First-principles data

[HSE06] monoclinic MnCoPt2Ni2 (No. 10), (0 0 1) facet, 12.7 Å film (remark: doubtful: it includes the strain energy of another functional's geometry): specific surface energy = 1.25 J/m^2
[r2SCAN+U] triclinic AgCo(SO4)2 (No. 2): VB1–VB2 splitting in the spin channel of the VBM = 0.00 eV
[RPBE] orthorhombic Hf3CSb (No. 63), (0 1 0) facet: energy of oxygen adsorption with the revised Perdew–Burke–Ernzerhof (RPBE) functional = -2.637 eV
[PBEsol with spin–orbit coupling] orthorhombic Sr2PdPt2 (No. 71): superconducting Tc for a Coulomb pseudopotential of 0.10 = 0.00 K, superconducting Tc for a Coulomb pseudopotential of 0.16 = 0.00 K
[r²SCAN] tetragonal HoPd2Ge2 (No. 139): electron–phonon mass-enhancement parameter λ = 0.55, relative contribution of the three lowest phonon branches to λ = 44 %, superconducting transition temperature neglecting 4f magnetic moments = 1.1 K, superconducting transition temperature from an anisotropic calculation without 4f moments = 1.2 K, critical temperature Tc from McMillan's formula with 4f magnetism ignored = 1.3 K, Allen–Dynes Tc neglecting 4f magnetic moments = 1.3 K
[HSE06 with spin–orbit coupling] Ba3MoO6 (R-3), holes (remark: The holes are so heavy that they may hop rather than move in bands, which the calculation assumes): 600 K Seebeck coefficient when doped to 1e+18 carriers per cubic centimeter = 841 uV/K, 600 K Seebeck coefficient when doped to 1e+19 carriers per cubic centimeter = 643 uV/K, 600 K Seebeck coefficient when doped to 1e+20 carriers per cubic centimeter = 445 uV/K, 600 K Seebeck coefficient when doped to 1e+21 carriers per cubic centimeter = 249 uV/K
[r2SCAN+rVV10] P63/mmc Ti(0001) on Fm-3m RbI(100), fit 3: smallest cross-interface atomic separation = 2.97 Å, potential step due to the interface dipole = 2.65 eV
[r2SCAN with HSE06 band edges] Pd2Ga on BeTe(001) (remark: this method failed its lab check): φBn = 1.81 eV, φBp = 0.60 eV
[r²SCAN] orthorhombic Mg14CoZn (No. 38): elastic modulus c11 = 81.1 GPa, elastic modulus c12 = 24.2 GPa, elastic modulus c13 = 23.3 GPa, elastic modulus c22 = 70.0 GPa, elastic modulus c23 = 32.8 GPa, elastic modulus c33 = 69.9 GPa
[r²SCAN] monoclinic Ba2Mg(OH)6 (No. 14): avg. Bader charge (Ba) = 1.62 e, avg. Bader charge (Mg) = 1.77 e, avg. Bader charge (O) = -1.38 e, avg. Bader charge (H) = 0.54 e
[r2SCAN+rVV10] monoclinic Ba3U2PuS9 (No. 12): U spin moment magnitude (with SOC) = 1.44 μ_B, Pu spin moment magnitude (with SOC) = 4.26 μ_B, total spin moment (SOC included) = 7.57 μB per formula unit
[HSE06] monoclinic Pb2ThCl8 (No. 8): computed bandgap energy = 4.30 eV
[r²SCAN] ScFeSi (Pnma): number of electrons in occupied 3d states per Sc atom = 2.0, Sc 3d-band center vs. EF (occupied states) = -1.97 eV, number of electrons in occupied 3d states per Fe atom = 6.8, Fe 3d-band center vs. EF (occupied states) = -2.49 eV, number of electrons in occupied 3p states per Si atom = 3.3, Si 3p-band center vs. EF (occupied states) = -3.04 eV
[r²SCAN] orthorhombic Ca2LaFe3O8 (No. 26): TN = 692 K, molecular-field ordering temperature = 1010 K, Curie-Weiss temperature θCW = -963 K, width of the magnon spectrum = 115 meV, maximum magnon velocity v_max = 40 km/s
[r²SCAN] Eu5V3O7S6 (Pmmn): ε″ (interband, 3 eV) = 6.5, ε″ (interband, 5 eV) = 4.6
[r²SCAN] monoclinic Sr3Ta2O8 (No. 15), (0 0 1) facet, top layer a half-occupied layer of Sr, then O, O, Ta, O, O, Sr, O, O, Ta, O, O, 2 Sr and O, from the bulk band edges: surface ionisation energy = 6.13 eV
[r2SCAN+rVV10] KPaTe2 (R-3m): ΔEf = -1.15 eV per atom
[r²SCAN] monoclinic LaRhAu (No. 14): real part of the dielectric function at 633 nm = 4.8, dielectric loss factor ε″ at 633 nm wavelength = 22
[r2SCAN+rVV10] monoclinic C26H20CoN10S2 (No. 12): principal component of the electric field gradient at the cobalt site = 11.9 ×10²¹ V/m², η of the EFG at Co = 0.20, absolute value of eQV_zz/h at the cobalt nucleus = 121 MHz, position of the highest-frequency peak in the cobalt NQR spectrum = 25.9 MHz, principal component of the electric field gradient at the sulfur site = 21.3 ×10²¹ V/m², η of the EFG at S = 0.02
[r²SCAN] orthorhombic LiSr2InGe2 (No. 62): volume per atom = 25.3 Å³/atom; vs experiment: volume 25.23 Å³/atom (293 K, diffraction)
[r2SCAN+U] Np(PO4)F (Pnma): energy above the hull (EAH) = 0.0 meV/atom, theoretical density = 6.10 g/cm^3
[HSE06] trigonal In2TeO6 (No. 150): computed bandgap energy = 3.09 eV
[r²SCAN] rhombohedral Y3Mg2Sb3O14 (No. 166): linear pressure coefficient of Eg = 48.6 meV/GPa, computed band gap volume deformation potential = -8.43 eV, computed volume deformation potential of the minimum direct band gap = -8.22 eV, inverse volume compressibility = 173 GPa
[r2SCAN with spin–orbit coupling] orthorhombic Ca2AuN (No. 63) (remark: The undoped crystal's own electrons and holes change the coefficient by 10 μV/K or more up to 10²⁰ per cm³ at 300 K, up to 10²⁰ at 600 K and up to 10²¹ at 900 K, and the second set's often at heavier doping and lower temperature too. Those values, of which some even have their sign reversed, hang on the overlap, and on giving electrons and holes the same relaxation time. r2SCAN can close a real gap. HSE06 gives these bands no gap): σ/τ (undoped, 300 K) = 27 ×10¹⁸ per Ω m s, σ/τ (undoped, 600 K) = 39 ×10¹⁸ per Ω m s, σ/τ (undoped, 900 K) = 51 ×10¹⁸ per Ω m s
[r²SCAN] K3HoV2O8 (P-3m1): mn* parallel to the (001) plane = 1.4 m0, electron effective mass me* along the c direction = 3.6 m0
[r2SCAN+rVV10] WSSe monolayer (S side down)/graphite interface: unrelaxed W_sep = 0.329 J/m^2, vertical separation dz at the interface = 3.442 Å, contact work function = 4.307 eV, ΔE_vac on adding the sheet = -0.511 eV
[r²SCAN] tetragonal ordered Hf0.2Zr0.8Co (No. 123): ε″ (interband, 3 eV) = 19, ε″ (interband, 5 eV) = 12
[HSE06] tetragonal AgCuIn2Te4 (No. 121): computed Eg^dir = 0.710 eV, mh* (harmonic average over directions) = 0.175 m0
[HISS] YCu4 (Fmmm), Sc substituting for Y, 1 in 6: density of states within about 0.4 eV of the Fermi energy = 0.353 states/eV per atom
[WC] rhombohedral Ba3SiSeS3O (No. 160) (remark: doubtful: it includes the strain energy of another functional's geometry): ΔEf = -1.91 eV per atom
[r2SCAN+rVV10] orthorhombic BeIBr (No. 46): absolute value of eQV_zz/h at the iodine nucleus = 580 MHz, position of the highest-frequency peak in the iodine NQR spectrum = 170 MHz, principal component of the electric field gradient at the bromine site = -23.4 ×10²¹ V/m², η of the EFG at Br = 0.05, absolute value of eQV_zz/h at the bromine nucleus = 175 MHz, position of the highest-frequency peak in the bromine NQR spectrum = 87.4 MHz
[r²SCAN] tetragonal V4CrFe (No. 123): N_3d(EF) of V in states/(eV·V atom) = 0.65, N_3d(EF) of Cr in states/(eV·Cr atom) = 0.61, N_3d(EF) of Fe in states/(eV·Fe atom) = 0.23